compound	cell volume V (measured) [Å³]
BaCd2As2 (P-3m1, 5 atoms per cell)	135.4